r2SCAN meta-GGA gives Mo2B3 (space group Cmcm) a formation energy relative to the convex hull of 89 meV atom⁻¹, a cohesive energy Ec of 6.36 eV/atom, a density of states at the Fermi energy of 0.39 per eV per atom, a bare Sommerfeld coefficient of 4.55 mJ/(mol K²) and a density of 7.97 g cm⁻³.
r²SCAN+rVV10 predicts that W3MoTe2Se2S4 (space group P3m1) has a formation energy relative to the convex hull of 95 meV atom⁻¹, a cohesive energy Ec of 5.09 eV/atom, a density of states at the Fermi energy of 0.06 per eV per atom, a bare Sommerfeld coefficient of 1.7 mJ/(mol K²), a density of 8.05 g cm⁻³ and a formation energy E_f calculated with spin–orbit coupling (SOC) of -0.574 eV/atom.
r2SCAN meta-GGA gives Al8Ga (space group I4/mmm, tetragonal) a formation energy relative to the convex hull of 26 meV atom⁻¹, a cohesive energy Ec of 3.48 eV/atom, a density of states at the Fermi energy of 0.37 per eV per atom, a bare Sommerfeld coefficient of 7.92 mJ/(mol K²) and a density of 3.29 g cm⁻³.
r2SCAN meta-GGA gives Co3CrV2 (space group Cmmm, orthorhombic) a formation energy relative to the convex hull of 48 meV atom⁻¹, a cohesive energy Ec of 4.56 eV/atom, a density of states at the Fermi energy of 0.94 per eV per atom, a bare Sommerfeld coefficient of 13.38 mJ/(mol K²) and a density of 7.66 g cm⁻³.
r2SCAN meta-GGA predicts that B2O4Yb (space group Pbcn, orthorhombic) has a formation energy relative to the convex hull of 30 meV atom⁻¹, a cohesive energy Ec of 6.53 eV/atom, a density of states at the Fermi energy of 0.09 per eV per atom, a bare Sommerfeld coefficient of 1.54 mJ/(mol K²), a density of 5.50 g cm⁻³ and a formation energy E_f calculated with spin–orbit coupling (SOC) of -2.830 eV/atom.
r2SCAN meta-GGA gives Ag5La4Ru2 (space group P2/m, monoclinic) a formation energy relative to the convex hull of 50 meV atom⁻¹, a cohesive energy Ec of 4.10 eV/atom, a density of states at the Fermi energy of 0.52 per eV per atom, a bare Sommerfeld coefficient of 13.5 mJ/(mol K²) and a density of 8.01 g cm⁻³.
As measured, CaIrSi3 (I4mm) has a Sommerfeld coefficient of 6.6 mJ/(mol K²) (from 0.35 to 5 K, by heat capacity, on single crystals). r2SCAN meta-GGA predicts that CaIrSi3 (space group I4mm, tetragonal) has a formation energy relative to the convex hull of 0.0 meV atom⁻¹, a cohesive energy Ec of 5.31 eV/atom, a density of states at the Fermi energy of 0.37 per eV per atom, a bare Sommerfeld coefficient of 4.35 mJ/(mol K²), a density of 6.08 g cm⁻³ and a formation energy E_f calculated with spin–orbit coupling (SOC) of -0.661 eV/atom.
r2SCAN meta-GGA gives Pd6SrZr (space group P4/mmm, tetragonal) a formation energy relative to the convex hull of 55 meV atom⁻¹, a cohesive energy Ec of 4.65 eV/atom, a density of states at the Fermi energy of 0.28 per eV per atom, a bare Sommerfeld coefficient of 5.28 mJ/(mol K²) and a density of 9.82 g cm⁻³.
r²SCAN+U+rVV10 predicts that AgBr5CuTl2 (space group Cmc21, orthorhombic) has a formation energy relative to the convex hull of 26 meV atom⁻¹, a density of states at the Fermi energy of 0.54 per eV per atom, a bare Sommerfeld coefficient of 11.34 mJ/(mol K²), a density of 6.55 g cm⁻³ and a formation energy E_f calculated with spin–orbit coupling (SOC) of -0.616 eV/atom.
r²SCAN+rVV10 gives Ag3Br8Pt (space group C222, orthorhombic) a formation energy relative to the convex hull of 26 meV atom⁻¹, a cohesive energy Ec of 2.65 eV/atom, a density of states at the Fermi energy of 0.45 per eV per atom, a bare Sommerfeld coefficient of 12.6 mJ/(mol K²), a density of 5.94 g cm⁻³ and a formation energy E_f calculated with spin–orbit coupling (SOC) of -0.356 eV/atom.
r²SCAN+rVV10 predicts that Cr2Rb2Te6Ti (space group C2/m, monoclinic) has a formation energy relative to the convex hull of 18 meV atom⁻¹, a cohesive energy Ec of 3.44 eV/atom, a density of states at the Fermi energy of 0.07 per eV per atom, a bare Sommerfeld coefficient of 1.9 mJ/(mol K²), a density of 5.07 g cm⁻³ and a formation energy E_f calculated with spin–orbit coupling (SOC) of -0.795 eV/atom.
r2SCAN meta-GGA gives Ga3Y (space group R-3m, rhombohedral) a formation energy relative to the convex hull of 22 meV atom⁻¹, a cohesive energy Ec of 3.73 eV/atom, a density of states at the Fermi energy of 0.27 per eV per atom, a bare Sommerfeld coefficient of 2.52 mJ/(mol K²) and a density of 6.47 g cm⁻³.
r2SCAN meta-GGA predicts that PS3Sc8Se3 (space group R-3m, rhombohedral) has a formation energy relative to the convex hull of 39 meV atom⁻¹, a cohesive energy Ec of 5.29 eV/atom, a density of states at the Fermi energy of 0.46 per eV per atom, a bare Sommerfeld coefficient of 16.2 mJ/(mol K²) and a density of 4.03 g cm⁻³.
r²SCAN+rVV10 gives PdRh2Te6 (space group P-31m, trigonal) a formation energy relative to the convex hull of 9 meV atom⁻¹, a cohesive energy Ec of 3.88 eV/atom, a density of states at the Fermi energy of 0.40 per eV per atom, a bare Sommerfeld coefficient of 8.46 mJ/(mol K²), a density of 8.23 g cm⁻³ and a formation energy E_f calculated with spin–orbit coupling (SOC) of -0.424 eV/atom.
r2SCAN meta-GGA gives Fe4Ir15Pd (space group P4/mmm) a formation energy relative to the convex hull of 65 meV atom⁻¹, a cohesive energy Ec of 6.52 eV/atom, a density of states at the Fermi energy of 0.93 per eV per atom, a bare Sommerfeld coefficient of 44.0 mJ/(mol K²), a density of 19.2 g cm⁻³ and a formation energy E_f calculated with spin–orbit coupling (SOC) of -0.046 eV/atom.
r²SCAN+rVV10 predicts that Ba2S6ScZr (space group P21/c, monoclinic) has a formation energy relative to the convex hull of 88 meV atom⁻¹, a cohesive energy Ec of 5.38 eV/atom, a density of states at the Fermi energy of 0.79 per eV per atom, a bare Sommerfeld coefficient of 18.6 mJ/(mol K²) and a density of 4.03 g cm⁻³.